## TlAgSe [Pnma]
r²SCAN results
DOS effective mass md* of the conduction band: 0.77 m_e
Nc at 300 K: 1.7e+19 per cm³
spacing of the two lowest CBs: 0.00 eV
mh*: 0.70 m_e
m*_DOS,h: 1.2 m_e
effective density of states at the valence band edge at 300 K: 3.4e+19 per cm³

## amorphous Al60Zr40 oxide
r²SCAN results
remark: a learned potential made the glass
static relative permittivity: 15.117

## pyrochlore Lu2V2O7
PBEsol+DMFT at 600 K results
magnetic-ion share of the DMFT DOS at the gap edge where that share is smaller (0 if gapless or if a wide band sets the gap): 85 %

## HfNi4Ir [F-43m]
r²SCAN results
average Bader volume of Hf: 11.8 Å3
average Bader volume of Ni: 11.0 Å3
average Bader volume of Ir: 18.9 Å3

## GaN covered by amorphous Ta0.9Nb0.1O2.5
r²SCAN results
remark: a learned potential made the glass
insulator density: 6.322 g/cc
high-frequency dielectric constant of the insulator: 3.926

## HoRu3B2 [P6/mmm]
r²SCAN results
remark: metallic, and in good metals electrons carry most of the heat
κel at 300 K from the Wiedemann–Franz relation: 18 W/(m·K)
ratio of bulk modulus to shear modulus: 2.14
longitudinal speed of sound: 6.11 km/s
sound velocity vT (shear mode): 3.28 km/s
Debye-averaged speed of sound: 3.66 km/s
Debye temperature: 464 K
glass limit of κ_lat: 1.3 W/(m·K)

## BiAsSe3 [R3m]
r2SCAN+SOC results
remark: The undoped crystal's own electrons and holes change the coefficient by 10 μV/K or more up to 10¹⁹ per cm³ at 600 K and up to 10²⁰ at 900 K, and the second set's often at heavier doping and lower temperature too. Those values, of which some even have their sign reversed, hang on the gap, and on giving electrons and holes the same relaxation time. r2SCAN usually makes a gap too narrow. HSE06 gives these bands a gap of 0.46 eV
a-axis Seebeck coefficient αa (undoped, T = 600 K): -92 μV/K
a-axis Seebeck coefficient αa (undoped, T = 900 K): -83 μV/K
undoped c-axis Seebeck coefficient at 600 K: 166 μV/K
undoped c-axis Seebeck coefficient at 900 K: 170 μV/K

## SrGa2(P2O7)2 [P-1]
r²SCAN results
shear modulus G: 51.0 GPa
E: 128 GPa
Poisson's ratio ν: 0.26
theoretical density: 3.85 g/cc
hydrostatic bulk modulus: 82.0 GPa
Ranganathan–Ostoja-Starzewski anisotropy index: 0.93

## LaCuSe2 [R-3m]
r²SCAN results
atomic volume: 33.5 Å³ per atom
observed: LaCuSe2 (P21/c): volume 23.06 Å³/atom (diffraction)

## SrVO2(PO4) [P21/c]
r²SCAN results
ε∞: 3.46
ionic dielectric constant: 8.98
refractive index (RI): 1.86
optical anisotropy Δn: 0.107
reflectivity below the band gap: 0.090
αel: 12.3 Å³ per formula unit

## (010)-oriented Ba2GdCl7 surface [P21/c], Ba termination above Cl and Cl and, on the other side, Cl termination above Gd
r2SCAN+rVV10 results
average surface energy: 0.49 J m⁻²
offset of occupied surface levels above the VB edge: 0.66 eV
azimuthally averaged mean surface stress (tensile > 0): 0.2 N/m

## MnRu3 [Pmmn], at the lattice parameters of MnFe3
mTASK results
DOS within ~0.2 eV of EF: 0.632 states/eV per atom

## UTeI [Pmmn]
r2SCAN+rVV10 shifted to the HSE06 gap results
index of refraction along a at a wavelength of 589 nm: 1.90
real part of the refractive index for E ∥ b at 589 nm: 2.42
real part of the refractive index for E ∥ c at 589 nm: 2.31

## Re(0001)/NbB(010) stack
r2SCAN+rVV10 results
ideal work of separation (W_sep): 4.84 J m⁻²
effective work of adhesion min(W_sep, 2γ_metal): 4.84 J m⁻²
wetting angle θ: 59 °
interfacial distance: 2.28 Å

## BaB12H12 [P31c], at a temperature of 300 K
r²SCAN results
100 × F_cubic/F_harmonic at classical thermal displacements: 15

## GaN covered by amorphous LuO1.29N0.14
dielectric-dependent PBE0 results
remark: a learned potential made the glass
theoretical Eg of the dielectric: 4.174 eV

## Ni3Zn4 [P63/m]
r²SCAN results
imaginary part of the dielectric constant due to interband transitions at 3 eV: 10
imaginary part of the dielectric constant due to interband transitions at 5 eV: 7.0

## Na2U2SiO8F2 [I41/amd]
r²SCAN results
ratio of bulk modulus to shear modulus: 2.76
longitudinal speed of sound: 4.65 km/s
sound velocity vT (shear mode): 2.30 km/s
Debye-averaged speed of sound: 2.58 km/s
Debye temperature: 312 K
glass limit of κ_lat: 0.85 W/(m·K)

## BaCO3(100) with a TaRu(101) overlayer
r2SCAN+rVV10 results
remark: this method failed a lab check: work of separation
separation work: 1.31 J m⁻²

## C10H8N14Zn [P-1]
r2SCAN+rVV10 results
number of 3d electrons per zinc atom in filled states: 10
VBM-referenced center of mass of the occupied Zn 3d partial DOS: -4.85 eV
number of 2p electrons per carbon atom in filled states: 2.7
VBM-referenced center of mass of the occupied C 2p partial DOS: -5.48 eV
number of 2p electrons per nitrogen atom in filled states: 3.2
VBM-referenced center of mass of the occupied N 2p partial DOS: -5.07 eV

## ordered Ba0.25Sr0.25Ca0.5Cl2 [P2/m]
r2SCAN+rVV10 results
mean Bader charge on barium atoms: 1.62 e
mean Bader charge on strontium atoms: 1.64 e
mean Bader charge on calcium atoms: 1.62 e
mean Bader charge on chlorine atoms: -0.81 e

## C5H8NO4Tl [P21]
r2SCAN+rVV10 results
in-plane electron mass: 0.99 m_e
DOS effective mass md* of the conduction band: 1.8 m_e
Nc at 300 K: 6.1e+19 per cm³
spacing of the two lowest CBs: 0.33 eV
mh*: 4.0 m_e
in-plane hole effective mass m*h,∥: 2.7 m_e

## Li2CeSnBr8 [P-1]
r2SCAN+rVV10 results
mean Bader charge on lithium atoms: 0.90 e
mean Bader charge on cerium atoms: 2.04 e
mean Bader charge on tin atoms: 1.25 e
mean Bader charge on bromine atoms: -0.64 e

## BaZnTe2O7 [Ama2], neutral zinc-site vacancy, zinc-rich environment
r²SCAN results
formation enthalpy: 6.61 eV